At the r2SCAN level, SnAuDy (space group No. 186) shows a volume of 23.4 Å³ per atom.
According to LDA, FeSi (space group No. 191) has a volume of 12.4 Å³ per atom.
At the r2SCAN level, Al5InAsSb5 (space group No. 156) (P = 1.5 GPa) shows a volume of 28.5 Å³ per atom.
At the r2SCAN+rVV10 level, Na3Li3Sb2 (space group P-3m1) shows a volume of 23.9 Å³ per atom.
According to PET-OMat-S (machine-learned potential), Al4In3P4As3 (space group No. 160) has a volume of 24.3 Å³ per atom.
According to r2SCANh, Sn2Mg2AsP3 (space group No. 5) has a volume of 25.5 Å³ per atom.
At the r2SCAN level, VNpCaO6 (space group No. 15) shows a volume of 14.8 Å³ per atom.
According to r2SCAN+rVV10, La2Te2O12S2 (space group No. 14) has a volume of 15.4 Å³ per atom.
At the r2SCAN+U level, UGaCsBr6 (space group No. 163) shows a volume of 44.6 Å³ per atom.
At the PBEsol+SOC level, YB12 (space group No. 225) shows a volume of 8.0 Å³ per atom. In the lab, YB12 (Fm-3m) shows a volume of 8.11 Å³/atom (diffraction).
At the SOGGA level, ScBi3S6 (space group R-3) shows a volume of 25.3 Å³ per atom.
According to r2SCAN+rVV10, LaCsTeS (space group No. 160) has a volume of 37.1 Å³ per atom.